Computed values

- C12H7ClFN3 (space group P-1): r2SCAN+rVV10 shifted to the HSE06 gap refractive index at long wavelengths 1.93, electronic permittivity 3.74, refractive index at 589 nm 2.05, birefringence at long wavelengths 0.779, birefringence at 589 nm 0.987, onset of direct absorption at 1 per μm 3.35 eV
- sodium magnesium sulfide Na2MgS2 (space group Ibam): r2SCAN shifted to the HSE06 gap refractive index at long wavelengths 1.91, electronic permittivity 3.64, refractive index at 589 nm 1.97, birefringence at long wavelengths 0.055, birefringence at 589 nm 0.065, Abbe number 20
- barium zinc antimonide Ba2ZnSb2 (space group Ibam): r2SCAN+rVV10 shifted to the HSE06 gap refractive index at long wavelengths 3.22, electronic permittivity 10.4, refractive index at 589 nm 3.83, birefringence at long wavelengths 0.242, birefringence at 589 nm 0.354, onset of direct absorption at 1 per μm 1.10 eV
- Ba3Sb2P (space group P-62m): r2SCAN+rVV10 shifted to the HSE06 gap refractive index at long wavelengths 2.91, electronic permittivity 8.44, refractive index at 589 nm 3.63, birefringence at long wavelengths 0.745, birefringence at 589 nm 1.936, onset of direct absorption at 1 per μm 1.55 eV
- Ga6(BO3)5F3 (space group P6_3/m): r2SCAN shifted to the HSE06 gap refractive index at long wavelengths 1.69, electronic permittivity 2.85, refractive index at 589 nm 1.70, birefringence at long wavelengths 0.003, birefringence at 589 nm 0.003, Abbe number 75
- Fr2Ga3 intermetallic (space group I4/mmm): r2SCAN shifted to the HSE06 gap refractive index at long wavelengths 4.30, electronic permittivity 18.5, refractive index at 589 nm 3.63, birefringence at long wavelengths 0.299, birefringence at 589 nm 0.428, onset of direct absorption at 1 per μm 0.73 eV
- K2SnSeS (space group P2_1/m): r2SCAN+rVV10 shifted to the HSE06 gap refractive index at long wavelengths 2.19, electronic permittivity 4.79, refractive index at 589 nm 2.43, birefringence at long wavelengths 0.228, birefringence at 589 nm 0.301, onset of direct absorption at 1 per μm 2.05 eV
- TlS2AtO8 (space group C2/m): r2SCAN shifted to the HSE06 gap refractive index at long wavelengths 1.80, electronic permittivity 3.23, refractive index at 589 nm 1.84, birefringence at long wavelengths 0.258, birefringence at 589 nm 0.293, Abbe number 25
- barium tungsten sulfide BaWS4 (space group P2_1/c): r2SCAN+rVV10 shifted to the HSE06 gap refractive index at long wavelengths 2.47, electronic permittivity 6.11, refractive index at 589 nm 2.75, birefringence at long wavelengths 0.109, birefringence at 589 nm 0.208, onset of direct absorption at 1 per μm 2.57 eV
- cesium rubidium lead bromide Cs2RbPbBr5 (space group Immm): r2SCAN shifted to the HSE06 gap with spin–orbit coupling refractive index at long wavelengths 1.82, electronic permittivity 3.33, refractive index at 589 nm 1.93, birefringence at long wavelengths 0.115, birefringence at 589 nm 0.232, Abbe number 5.8
- RbNaCd2Br6 (space group R3): r2SCAN+rVV10 shifted to the HSE06 gap refractive index at long wavelengths 1.90, electronic permittivity 3.62, refractive index at 589 nm 1.97, birefringence at long wavelengths 0.002, birefringence at 589 nm 0.004, Abbe number 16
- strontium lead selenide SrPb2Se3 (space group Immm): r2SCAN shifted to the HSE06 gap with spin–orbit coupling refractive index at long wavelengths 3.45, electronic permittivity 11.9, refractive index at 589 nm 4.01, birefringence at long wavelengths 0.449, birefringence at 589 nm 0.266, onset of direct absorption at 1 per μm 1.19 eV
- Li3(NH)(NH2) (space group Pm): r2SCAN shifted to the HSE06 gap refractive index at long wavelengths 1.72, electronic permittivity 2.94, refractive index at 589 nm 1.76, birefringence at long wavelengths 0.060, birefringence at 589 nm 0.080, Abbe number 24
- SiPI (space group Pca2_1): r2SCAN+rVV10 shifted to the HSE06 gap refractive index at long wavelengths 2.54, electronic permittivity 6.46, refractive index at 589 nm 2.73, birefringence at long wavelengths 0.145, birefringence at 589 nm 0.161, Abbe number 10
- CsPb(BF4)3 (space group Cm): r2SCAN shifted to the HSE06 gap with spin–orbit coupling refractive index at long wavelengths 1.42, electronic permittivity 2.03, refractive index at 589 nm 1.43, birefringence at long wavelengths 0.007, birefringence at 589 nm 0.007, Abbe number 69
- lead erbium selenide PbEr2Se4 (space group Pnma): r2SCAN+rVV10 shifted to the HSE06 gap refractive index at long wavelengths 2.82, electronic permittivity 7.95, refractive index at 589 nm 3.10, birefringence at long wavelengths 0.027, birefringence at 589 nm 0.023, onset of direct absorption at 1 per μm 3.04 eV
- zinc chromium fluoride ZnCr2F12 (space group P-1): r2SCAN+U+rVV10 shifted to the HSE06 gap refractive index at long wavelengths 1.82, electronic permittivity 3.31, refractive index at 589 nm 1.89, birefringence at long wavelengths 0.065, birefringence at 589 nm 0.074, Abbe number 11
- Tl2Al2Sb2O7 (space group P-3m1): r2SCAN shifted to the HSE06 gap refractive index at long wavelengths 1.97, electronic permittivity 3.87, refractive index at 589 nm 2.03, birefringence at long wavelengths 0.041, birefringence at 589 nm 0.047, Abbe number 21
- MgSn3Br2Cl6 (space group C2/m): r2SCAN+rVV10 shifted to the HSE06 gap refractive index at long wavelengths 2.15, electronic permittivity 4.62, refractive index at 589 nm 2.28, birefringence at long wavelengths 0.172, birefringence at 589 nm 0.243, Abbe number 10
- ScHTe (space group P-6m2): r2SCAN shifted to the HSE06 gap refractive index at long wavelengths 3.58, electronic permittivity 12.8, refractive index at 589 nm 4.36, birefringence at long wavelengths 0.198, birefringence at 589 nm 1.233, onset of direct absorption at 1 per μm 1.20 eV
- rubidium indium hydride RbInH4 (space group I4_1/a): r2SCAN shifted to the HSE06 gap refractive index at long wavelengths 1.68, electronic permittivity 2.82, refractive index at 589 nm 1.72, birefringence at long wavelengths 0.010, birefringence at 589 nm 0.012, Abbe number 27
- Li3Mg5GeBi3 (space group R3m): r2SCAN+rVV10 shifted to the HSE06 gap refractive index at long wavelengths 3.33, electronic permittivity 11.1, refractive index at 589 nm 4.17, birefringence at long wavelengths 0.028, birefringence at 589 nm 0.086, onset of direct absorption at 1 per μm 1.22 eV
- gallium aluminum antimonide GaAl2Sb3 (space group Cc): r2SCAN+rVV10 shifted to the HSE06 gap refractive index at long wavelengths 3.30, electronic permittivity 10.9, refractive index at 589 nm 4.07, birefringence at long wavelengths 0.006, birefringence at 589 nm 0.048, onset of direct absorption at 1 per μm 1.88 eV
- strontium mercury iodide Sr2HgI4 (space group R-3m): r2SCAN+rVV10 shifted to the HSE06 gap refractive index at long wavelengths 1.93, electronic permittivity 3.73, refractive index at 589 nm 2.00, birefringence at long wavelengths 0.009, birefringence at 589 nm 0.013, Abbe number 20
- Rb3P2Cl9 (space group P-3m1): r2SCAN+rVV10 shifted to the HSE06 gap refractive index at long wavelengths 2.10, electronic permittivity 4.40, refractive index at 589 nm 2.29, birefringence at long wavelengths 0.005, birefringence at 589 nm 0.018, onset of direct absorption at 1 per μm 2.63 eV
- rubidium beryllium bromide RbBe2Br5 (space group C2): r2SCAN+rVV10 shifted to the HSE06 gap refractive index at long wavelengths 1.78, electronic permittivity 3.18, refractive index at 589 nm 1.81, birefringence at long wavelengths 0.005, birefringence at 589 nm 0.005, Abbe number 40
- Zr2ON2 (space group P1): r2SCAN shifted to the HSE06 gap refractive index at long wavelengths 2.56, electronic permittivity 6.57, refractive index at 589 nm 2.69, birefringence at long wavelengths 0.015, birefringence at 589 nm 0.019, Abbe number 16
- sodium silver chromium chloride NaAgCrCl6 (space group C2): r2SCAN+U shifted to the HSE06 gap refractive index at long wavelengths 2.06, electronic permittivity 4.23, refractive index at 589 nm 2.73, birefringence at long wavelengths 0.387, birefringence at 589 nm 1.728, onset of direct absorption at 1 per μm 1.45 eV
- potassium thallium gallium chloride K2TlGaCl4 (space group P2/m): r2SCAN+rVV10 shifted to the HSE06 gap refractive index at long wavelengths 1.82, electronic permittivity 3.33, refractive index at 589 nm 1.87, birefringence at long wavelengths 0.004, birefringence at 589 nm 0.004, Abbe number 24
- C12H28O4P2S4 (space group P-1): r2SCAN+rVV10 shifted to the HSE06 gap refractive index at long wavelengths 1.71, electronic permittivity 2.91, refractive index at 589 nm 1.74, birefringence at long wavelengths 0.211, birefringence at 589 nm 0.252, Abbe number 30
- 21H-SiC (space group P3m1): r2SCAN shifted to the HSE06 gap refractive index at long wavelengths 2.50, electronic permittivity 6.24, refractive index at 589 nm 2.57, birefringence at long wavelengths 0.029, birefringence at 589 nm 0.036, onset of direct absorption at 1 per μm 4.41 eV; vs lab value: SiC (6-layer polytype, P63mc): size of the birefringence 0.043 (at 589 nm, Thibault's sodium-light value); SiC (wurtzite, P63mc): refractive index 2.648 (at 589.5 nm); SiC (α): electronic permittivity 6.7 (from n squared)
- lithium yttrium scandium sulfide Li2YScS4 (space group P2/m): r2SCAN shifted to the HSE06 gap refractive index at long wavelengths 2.38, electronic permittivity 5.68, refractive index at 589 nm 2.52, birefringence at long wavelengths 0.114, birefringence at 589 nm 0.149, onset of direct absorption at 1 per μm 3.71 eV